Calculated properties

compound & space group & functional & result & lab value \\
\hline
C8H5F3N2O & P-1 & r2SCAN+rVV10 shifted to the HSE06 gap & RI at 589 nm (vibration direction 20° from b) 1.49; principal refractive index at 589 nm (34° from a) 1.80; principal refractive index at 589 nm (axis inclined 15° to c) 2.16 & - \\
K2LiMnBr5 & Cmc21 & r2SCAN+U+rVV10 shifted to the HSE06 gap & refractive index at 589 nm for light polarized along a 1.77; refractive index along the b axis at 589 nm 1.77; refractive index at 589 nm for light polarized along c 1.78 & - \\
RbPdPaS3 & Cmcm & r2SCAN+rVV10 shifted to the HSE06 gap & refractive index at 589 nm for light polarized along a 2.91; refractive index along the b axis at 589 nm 2.56; refractive index at 589 nm for light polarized along c 4.45 & - \\
MgMn5O24P6Ti & P1 & r2SCAN+U shifted to the HSE06 gap & RI at 589 nm (vibration direction 27° from b) 1.79; principal refractive index at 589 nm (17° from a) 1.89; principal refractive index at 589 nm (axis inclined 34° to c) 1.90 & - \\
C19H15BrN2O & P-1 & r2SCAN+rVV10 shifted to the HSE06 gap & RI at 589 nm (vibration direction 21° from b) 1.70; principal refractive index at 589 nm (40° from a) 2.02; principal refractive index at 589 nm (axis inclined 30° to c) 2.38 & - \\
MgAtBr & C2/m & r2SCAN+rVV10 shifted to the HSE06 gap & principal refractive index at 589 nm (19° from a) 2.10; principal refractive index at 589 nm (axis inclined 41° to c) 2.13; refractive index along the b axis at 589 nm 2.16 & - \\
Rb2Pu2HfSe6 (rubidium plutonium hafnium selenide) & C2/m & r2SCAN+rVV10 shifted to the HSE06 gap & principal refractive index at 589 nm (axis nearly normal to the ab plane) 2.18; principal refractive index at 589 nm (4° from a) 2.61; refractive index along the b axis at 589 nm 2.68 & - \\
LiVN2 (lithium vanadium nitride) & I-42d & r2SCAN shifted to the HSE06 gap & real part of the refractive index at 589 nm with the electric field perpendicular to c 3.09; refractive index at 589 nm for light polarized along c 3.47 & - \\
Rb2LaPuTe4 (rubidium lanthanum plutonium telluride) & P2/m & r2SCAN+rVV10 shifted to the HSE06 gap & principal refractive index at 589 nm (axis nearly normal to the ab plane) 2.38; refractive index along the b axis at 589 nm 2.70; principal refractive index at 589 nm (3° from a) 2.71 & - \\
C8H9NO6 & Pc & r2SCAN+rVV10 shifted to the HSE06 gap & principal refractive index at 589 nm (47° from a) 1.59; refractive index along the b axis at 589 nm 1.73; principal refractive index at 589 nm (axis inclined 41° to c) 1.81 & - \\
F2IRb & R-3m & r2SCAN shifted to the HSE06 gap + spin-orbit coupling & real part of the refractive index at 589 nm with the electric field perpendicular to c 1.52; refractive index at 589 nm for light polarized along c 1.76 & - \\
CaMgGe (calcium magnesium germanide) & Pnma & r2SCAN shifted to the HSE06 gap & refractive index at 589 nm for light polarized along a 5.79; refractive index along the b axis at 589 nm 4.64; refractive index at 589 nm for light polarized along c 5.52 & - \\
inverse spinel Mg2O4Ti & Imma & r2SCAN shifted to the HSE06 gap & refractive index at 589 nm for light polarized along a 1.89; refractive index along the b axis at 589 nm 2.01; refractive index at 589 nm for light polarized along c 2.07 & Mg2O4Ti (cubic, Fd-3m): refractive index = 1.959 (at 589 nm) \\
BBaFeO9P2 & P-1 & r2SCAN+U shifted to the HSE06 gap & principal refractive index at 589 nm (axis inclined 13° to c) 1.71; principal refractive index at 589 nm (25° from a) 1.73; RI at 589 nm (vibration direction 15° from b) 1.83 & - \\
SmScO3 (samarium scandium oxide) & Pnma & r2SCAN shifted to the HSE06 gap & refractive index at 589 nm for light polarized along a 2.06; refractive index along the b axis at 589 nm 2.02; refractive index at 589 nm for light polarized along c 2.07 & SmScO3 (Pnma): refractive index = 2.07 (film, ellipsometry at 400 nm) \\
Cl4I2K2Mo & C2/m & r2SCAN+U+rVV10 shifted to the HSE06 gap & principal refractive index at 589 nm (axis inclined 11° to c) 2.08; refractive index along the b axis at 589 nm 2.09; principal refractive index at 589 nm (44° from a) 2.20 & - \\
Er4O26S4Te4 & P-1 & r2SCAN shifted to the HSE06 gap & RI at 589 nm (vibration direction 30° from b) 1.74; principal refractive index at 589 nm (18° from a) 1.81; principal refractive index at 589 nm (axis inclined 12° to c) 1.85 & - \\
CsTlTiO3 (cesium thallium titanium oxide) & Cmcm & r2SCAN shifted to the HSE06 gap & refractive index at 589 nm for light polarized along a 2.07; refractive index along the b axis at 589 nm 2.07; refractive index at 589 nm for light polarized along c 2.04 & - \\
Li3Y3TiS8 (lithium yttrium titanium sulfide) & R-3m & r2SCAN shifted to the HSE06 gap & real part of the refractive index at 589 nm with the electric field perpendicular to c 2.86; refractive index at 589 nm for light polarized along c 2.59 & - \\
Li4ScUO6 (lithium scandium uranium oxide) & C2 & r2SCAN+U shifted to the HSE06 gap & principal refractive index at 589 nm (axis nearly normal to the ab plane) 1.89; refractive index along the b axis at 589 nm 1.98; principal refractive index at 589 nm (6° from a) 2.00 & - \\
Ba2S5TeZn & Cmc21 & r2SCAN+rVV10 shifted to the HSE06 gap & refractive index at 589 nm for light polarized along a 3.57; refractive index along the b axis at 589 nm 3.02; refractive index at 589 nm for light polarized along c 3.08 & - \\
Tl2GeI2Cl2 & I4/mmm & r2SCAN+rVV10 shifted to the HSE06 gap & real part of the refractive index at 589 nm with the electric field perpendicular to c 2.92; refractive index at 589 nm for light polarized along c 2.89 & - \\
RbPaWO6 (rubidium protactinium tungsten oxide) & Imma & r2SCAN shifted to the HSE06 gap & refractive index at 589 nm for light polarized along a 2.08; refractive index along the b axis at 589 nm 2.10; refractive index at 589 nm for light polarized along c 2.10 & - \\
C9H12N2O7S & P-1 & r2SCAN+rVV10 shifted to the HSE06 gap & RI at 589 nm (vibration direction 51° from b) 1.52; principal refractive index at 589 nm (38° from a) 1.82; principal refractive index at 589 nm (axis inclined 49° to c) 1.87 & - \\